Calculated properties

r2SCAN+rVV10 run on triclinic C14H38N4NiO10 (No. 2) finished: hole mass (at 2° from c) = 6.0 m_e
DFT (PBEsol) run on monoclinic Ni5Pt3Al2 (No. 6) finished: density of states within about 0.4 eV of the Fermi level = 1.175 states/eV per atom, shear modulus (Hill average) = 73.21 GPa, Young's modulus (Hill average) = 198.0 GPa, highest zone-centre vibration of the computed cell = 334.4 cm⁻¹, energy of mixing from Ni4Al and Pt4Al in the I4/m structure = -56.44 meV/atom, Poisson's ratio (Hill average) = 0.352
r2SCAN + spin-orbit coupling run on vacancy-ordered double perovskite Cs2PtI6 (remark: The undoped crystal's own electrons and holes change the coefficient by 10 μV/K or more up to 10¹⁹ per cm³ at 600 K and up to 10²⁰ at 900 K, and the second set's often at heavier doping and lower temperature too. Those values, of which some even have their sign reversed, hang on the gap, and on giving electrons and holes the same relaxation time. r2SCAN usually makes a gap too narrow. HSE06 gives these bands a gap of 1.04 eV) finished: undoped carriers of each sign (300 K) = 2e+15 per cm³, undoped carriers of each sign (600 K) = 8.7e+17 per cm³, undoped carriers of each sign (900 K) = 9.4e+18 per cm³
an optimally tuned hybrid with spin-orbit coupling run on InAlTe3 (Cc) finished: computed band gap = 1.92 eV
r2SCAN meta-GGA run on monoclinic GeSi2O6 (No. 15) finished: computed band gap = 5.40 eV
r2SCAN+rVV10 run on orthorhombic KYPaS4 (No. 74) finished: electron density of states mass = 1.3 m_e, effective density of conduction states at 300 K = 3.6e+19 per cm³, distance to the next conduction band of its spin = 0.00 eV, distance to the conduction bottom of the other spin = 0.18 eV, hole mass = 27 m_e, hole density of states mass = 8.0 m_e
r2SCAN+rVV10 run on trigonal YScTe2 (No. 164) finished: nearest neighbours (Sc–Te) = 2.95 Å, nearest neighbours (Y–Te) = 3.08 Å
r2SCAN with HSE06 band edges run on interface between MnSi and Si(001), with Pd segregation (remark: this method failed its lab check) finished: electron barrier = 0.64 eV, hole barrier = 0.48 eV
DFT (PBEsol) run on orthorhombic CuTe2(011) surface (No. 44) finished: surface energy = 0.17 J/m2
r2SCAN + spin-orbit coupling run on monoclinic CaSbS2I (No. 12) finished: r2SCAN gap with the coupling = 1.20 eV
rMS-RPBEl run on monoclinic Hf2TaS3Te3 (No. 8), two-dimensional structure, layer count 1 finished: density of states within about 0.2 eV of the Fermi level = 0.433 states/eV per atom
r2SCAN+rVV10 with HSE06 band edges run on cubic CeO2(110) covered by SiC(110) [F-43m] finished: valence offset (film less substrate) = 1.73 eV, conduction offset (film less substrate) = 0.481 eV
HSE06 hybrid DFT run on C12H12N2O5 (P-1) finished: computed least direct gap = 3.63 eV, computed band gap with spin-orbit coupling = 3.49 eV
r2SCAN+U run on monoclinic Na3LiCrSbO6 (No. 5) finished: volume = 10.7 Å³/atom
HSE06 + spin-orbit coupling run on SrSi7N10 (Pc), electrons finished: Seebeck coefficient at 300 K (doping 1e+18 per cm³) = -397 μV/K, Seebeck coefficient at 300 K (doping 1e+19 per cm³) = -207 μV/K, Seebeck coefficient at 300 K (doping 1e+20 per cm³) = -65 μV/K, Seebeck coefficient at 300 K (doping 1e+21 per cm³) = -28 μV/K
HSE06 hybrid DFT run on monoclinic Tl3CuMn2Cl9 (No. 12) finished: sizes of the largest moments within atomic spheres (Mn) = 4.39 μB, sizes of the largest moments within atomic spheres (Cu) = 0.61 μB
r2SCAN+rVV10 run on monoclinic NaSr2YSe4 (No. 10) finished: electron mass (along b) = 0.29 m_e, electron mass (along [101]) = 0.34 m_e, electron mass (along [10−1]) = 3.6 m_e
r2SCAN+rVV10 run on C18H17N3OS (P-1) finished: nearest neighbours (H–N) = 1.03 Å, nearest neighbours (C–H) = 1.08 Å, nearest neighbours (C–O) = 1.23 Å, nearest neighbours (C–N) = 1.31 Å, nearest neighbours (C–C) = 1.39 Å, nearest neighbours (C–S) = 1.72 Å
r2SCAN+U shifted to the HSE06 gap run on triclinic Ac2CoPuO8 (No. 2) finished: refractive index at long wavelengths = 2.24, electronic permittivity = 5.01, refractive index at 589 nm = 2.40, birefringence at long wavelengths = 0.308, birefringence at 589 nm = 0.395, onset of direct absorption at 1 per μm = 2.50 eV
HSE06 hybrid DFT run on cubic Co5GaS8 (No. 216) finished: computed least direct gap = 1.11 eV
r2SCAN meta-GGA run on orthorhombic BaSbO2F (No. 63) finished: electrons per atom (filled shells, Ba 5p) = 5.9, band centre from the valence band top (filled shells, Ba 5p) = -11.25 eV, electrons per atom (filled shells, Sb 5s) = 1.4, band centre from the valence band top (filled shells, Sb 5s) = -6.49 eV, electrons per atom (filled shells, Sb 5p) = 1.7, band centre from the valence band top (filled shells, Sb 5p) = -3.35 eV
r2SCAN+rVV10 run on orthorhombic K2NaGaP2(011) surface (No. 72), top layer P, then K, from the bulk band edges finished: surface ionization energy = 3.97 eV
r2SCAN+U run on trigonal FeRh2O6 (No. 162) finished: absorption of a small sphere in water (400 to 700 nm) = 14 μm²/μm³, absorption of a small sphere in water (700 to 1350 nm) = 11 μm²/μm³
r2SCAN meta-GGA run on tetragonal ScNi9Ge2 (No. 123) finished: width of hyperbolic range = 0.00 eV, mean interband ε2 from 800 to 2500 nm = 51
r2SCAN meta-GGA run on rhombohedral LaY3Au4 (No. 166) finished: states at Fermi level with spin-orbit coupling = 0.49 per eV per atom
r2SCAN+rVV10 run on orthorhombic FrLa2AgS4 (No. 63) finished: volume = 28.5 Å³/atom
DFT (PBEsol) run on h-WO3 (No. 191) finished: volume = 15.0 Å³/atom; vs experimental value: volume = 14.99 Å³/atom (diffraction)
r2SCAN meta-GGA run on hexagonal Ni6BP2 (No. 189) finished: phonon-limited resistivity at 300 K = 12.0 μΩ cm
r2SCAN+rVV10 run on monoclinic SrAs3 (No. 12) finished: field gradient Vzz (Sr) = 3.33 ×10²¹ V/m², field gradient's asymmetry (Sr) = 0.60, quadrupole coupling size (Sr) = 24.6 MHz, highest NQR line (Sr) = 3.97 MHz
r2SCAN+rVV10 run on C14H18Ag2Br4N2 (P21/c) finished: bulk over shear modulus = 3.37, longitudinal sound speed = 2.65 km/s, transverse sound speed = 1.22 km/s, mean sound speed = 1.38 km/s, Debye temperature = 179 K, minimum lattice thermal conductivity = 0.54 W/(m K)
r2SCAN meta-GGA run on U3O8(OH)2 (P-1) finished: volume = 14.4 Å³/atom; vs experimental value: volume = 14.16 Å³/atom (diffraction)
r2SCAN meta-GGA run on orthorhombic ZnBe2Te3(110) surface (No. 36) finished: surface ionization energy = 5.51 eV